Task: estimate the DFT (r2SCAN) result for FePd3 (Pmmn).
Answer: elastic shear modulus 49.1 GPa, Young's modulus E 135 GPa, negative ratio of transverse to axial strain 0.38, ρ_calc 10.8 g/cc, bulk modulus 184 GPa and universal elastic anisotropy index 0.55
When FePd3 (atomically ordered cubic (Cu3Au type), Pm-3m) is measured, the bulk modulus is 183 GPa (high-pressure powder neutron diffraction).

Task: estimate the r2SCAN+rVV10 result for MgZrSb (P4/nmm).
Answer: elastic shear modulus 44 GPa and Young's modulus E 110 GPa

Q: What does DFT (r2SCAN) give for ordered Ba0.125Sr0.125Ca0.75 (P-6m2)?
A: The elastic shear modulus is 6.4 GPa, the Young's modulus E is 16.7 GPa, the negative ratio of transverse to axial strain is 0.31, the ρ_calc is 2.03 g/cc, the bulk modulus is 14.7 GPa and the universal elastic anisotropy index is 1.1.

Task: estimate the DFT (r2SCAN) result for PdCuAuIn (Pmmm).
Answer: elastic shear modulus 35.7 GPa, Young's modulus E 98.9 GPa, negative ratio of transverse to axial strain 0.38, ρ_calc 12.5 g/cc, bulk modulus 142 GPa and universal elastic anisotropy index 1.2

Task: estimate the DFT (r2SCAN) result for Zr3NiPt2ZnIn2 (Amm2).
Answer: elastic shear modulus 69.6 GPa, Young's modulus E 180 GPa, negative ratio of transverse to axial strain 0.30, ρ_calc 10.3 g/cc, bulk modulus 147 GPa and universal elastic anisotropy index 0.22

Q: What does DFT (r2SCAN) give for UNTe (P4/nmm)?
A: The elastic shear modulus is 28.1 GPa, the Young's modulus E is 68.4 GPa, the negative ratio of transverse to axial strain is 0.22, the ρ_calc is 9.60 g/cc, the bulk modulus is 20.1 GPa and the universal elastic anisotropy index is 5.8.
In the lab, it shows a density of 10.24 g/cm³ (PbFCl type, measured directly, not X-ray density, direct density measurement).

Task: estimate the DFT (r2SCAN) result for Bi2O2(SO4) (C2/c).
Answer: elastic shear modulus 40.5 GPa, Young's modulus E 106 GPa, negative ratio of transverse to axial strain 0.31, ρ_calc 7.68 g/cc, bulk modulus 90.9 GPa and universal elastic anisotropy index 0.47

Task: estimate the DFT (r2SCAN) result for V4CrSi3 (I4/mcm).
Answer: elastic shear modulus 131 GPa, Young's modulus E 320 GPa, negative ratio of transverse to axial strain 0.22, ρ_calc 5.57 g/cc, bulk modulus 190 GPa and universal elastic anisotropy index 0.11